At the r2SCAN level, NbReGa8 (#221) shows an atomic volume of 20.2 Å^3/atom. At the r2SCAN+rVV10 level, BaSeS (C2) shows an atomic volume of 31.2 Å^3/atom. According to LDA, Ti2VC3 (I4/mmm) has an atomic volume of 9.3 Å^3/atom. At the PBE level, BaAl2 (P4/nmm) shows an atomic volume of 29.4 Å^3/atom. At the PET-MAD-S 1.6 (machine-learned potential) level, rocksalt cadmium monosulfide (#225) shows an atomic volume of 20.2 Å^3/atom. Measurements on CdS (F-43m) find a volume of 24.81 Å³/atom (diffraction). According to r2SCAN+rVV10, B1 caesium fluoride has an atomic volume of 26.4 Å^3/atom. In experiments on it, the volume is 27.11 Å³/atom (diffraction). At the PBEsol level, Nb3Sb (#223) shows an atomic volume of 17.9 Å^3/atom. Measurements on it find a volume of 18.24 Å³/atom (diffraction). According to r2SCAN, double perovskite Ca2FeOsO6 has an atomic volume of 11.4 Å^3/atom. At the SevenNet-0 (machine-learned potential) level, tetragonal lead(II) titanate (#99) (biaxially strained by +1.6% in the (001) plane) (remark: doubtful: it relaxed to a cell whose proportions differ from the given one's by over 8%) shows an atomic volume of 14.1 Å^3/atom. In experiments on unstrained PbTiO3 (P4mm), the volume is 12.66 Å³/atom (90 K, diffraction). At the r2SCAN+rVV10 level, LiYZnAs2 (#156) shows an atomic volume of 20.0 Å^3/atom. At the r2SCAN level, Ba2Cd3P (R32) shows an atomic volume of 35.6 Å^3/atom. According to PBE, dolomite (CaMgC2O6) (P = 4 GPa) has an atomic volume of 10.6 Å^3/atom. In experiments on CaMgC2O6 (R-3) at ambient pressure, the volume is 10.67 Å³/atom (297 K, diffraction). At the PET-MAD-S 1.6 (machine-learned potential) level, w-aluminium nitride (biaxially strained by +0.5% in the (10-10) plane) shows an atomic volume of 10.5 Å^3/atom. When unstrained AlN (P63mc) is measured, the volume is 10.43 Å³/atom (diffraction). According to PBE, B1 strontium monosulfide (P = 3 GPa) has an atomic volume of 26.7 Å^3/atom. Measurements on SrS (Fm-3m) at ambient pressure find a volume of 27.27 Å³/atom (diffraction). At the LDA level, InGaAsSb (#156) shows an atomic volume of 27.6 Å^3/atom. At the r2SCAN level, HfZr2N3 (#164) shows an atomic volume of 11.9 Å^3/atom.